Simulation summary

Pb4Bi2O7 (Fmm2) was studied in r2SCAN+rVV10, where its average volume per atom equals 19 Å³/atom.
Rh2CuAl (P4/mmm, No. 123) was studied in PET-OMAD-S (machine-learned potential), where its average volume per atom equals 13 Å³/atom.
Within WC, pyrite ferrous disulfide (Pa-3, No. 205) is found to have an average volume per atom of 13 Å³/atom. When FeS2 (Pa-3) is measured, the volume is 13.24 Å³/atom (diffraction).
NiPd2 (I4/mcm) was studied in DFT-PBE, where its average volume per atom equals 14 Å³/atom.
Pd (palladium) (+0.75% (001) biaxial strain) was studied in DFT-r2SCAN, where its average volume per atom equals 15 Å³/atom. In experiments on unstrained Pd (Fm-3m), the volume is 14.75 Å³/atom (diffraction).
HgTe (mercury(II) telluride) (F-43m, No. 216) (under 4 GPa) was studied in PET-MAD-S 1.6 (machine-learned potential), where its average volume per atom equals 33 Å³/atom. When HgTe (F-43m) at ambient pressure is measured, the volume is 33.70 Å³/atom (diffraction).
Within DFT-r2SCAN, ilmenite sodium metaniobate is found to have an average volume per atom of 13 Å³/atom. Experimentally, it has a volume of 12.83 Å³/atom (diffraction).
NaZnAs (P4/nmm, No. 129) (-0.75% (001) biaxial strain) was studied in DFT-PBEsol, where its average volume per atom equals 20 Å³/atom.
Within r2SCAN+rVV10, Cs2PoSe3 (Cm, No. 8) is found to have an average volume per atom of 39 Å³/atom.
Within DFT-PBE, ErPd2Si (Pnma, No. 62) is found to have an average volume per atom of 18 Å³/atom.
Within PET-OMat-S (machine-learned potential), Ag2NiSn (Fm-3m, No. 225) is found to have an average volume per atom of 17 Å³/atom.
Within DFT-r2SCAN, SrSi (strontium monosilicide) (P21/c, No. 14) is found to have an average volume per atom of 28 Å³/atom. In experiments on SrSi (Cmcm), the volume is 27.64 Å³/atom (diffraction).
TlP6Cl (Pc, No. 7) was studied in r2SCAN+rVV10, where its average volume per atom equals 24 Å³/atom.
Within DFT-r2SCAN, SrHf(BO3)2 (R-3, No. 148) is found to have an average volume per atom of 12 Å³/atom.
Within DFT-PBEsol, TaHfCN (P4/mmm, No. 123) is found to have an average volume per atom of 11 Å³/atom.
cubic boron monoarsenide was studied in GFN1-xTB (tight binding), where its average volume per atom equals 13 Å³/atom. Measurements on BAs (F-43m) find a volume of 13.63 Å³/atom (diffraction).